When LaPO₄ (P2₁/c, no. 14) is calculated with PBE0, the cell volume per atom is 13 Å3/atom. When it is measured, the volume is 12.74 Å³/atom (diffraction). When Ni₂MnS₆ (C2/m, no. 12) is calculated with r2SCAN+rVV10, the cell volume per atom is 18 Å3/atom. We ran r2SCAN+rVV10 on antifluorite Ag₂Te and found that its cell volume per atom is 24 Å3/atom. Experimentally, Ag2Te (P21/c) has a volume of 22.61 Å³/atom (diffraction). When Ca₃Ag₄Si₃ (Cmcm, no. 63) is calculated with r2SCAN, the cell volume per atom is 20 Å3/atom. When CuHg₂AlSe₂S₂ (Fmm2, no. 42) is calculated with PBEsol+D3(BJ), the cell volume per atom is 23 Å3/atom. We ran r2SCAN+rVV10 on Y₂Ni₂Ga (Immm, no. 71) ((001) in-plane biaxial strain of +0.75%) and found that its cell volume per atom is 18 Å3/atom. When LaCr₃Sn (P4/nmm, no. 129) is calculated with r2SCAN, the cell volume per atom is 21 Å3/atom. When Ca7Si3O (Cmcm) is calculated with r2SCAN, the cell volume per atom is 26 Å3/atom. We ran r2SCAN on RbZn4As2P (P4/mmm) and found that its cell volume per atom is 22 Å3/atom. We ran MACE-MPA-0 (machine-learned potential) on Mg₂SrS₃ (P-3m1, no. 164) and found that its cell volume per atom is 21 Å3/atom. When FrCs₃H₄O₄ (Cm, no. 8) is calculated with PBEsol, the cell volume per atom is 18 Å3/atom. When CuZnO2 (P3m1) (-1% uniaxial strain along [1-100]) is calculated with PBEsol, the cell volume per atom is 11 Å3/atom.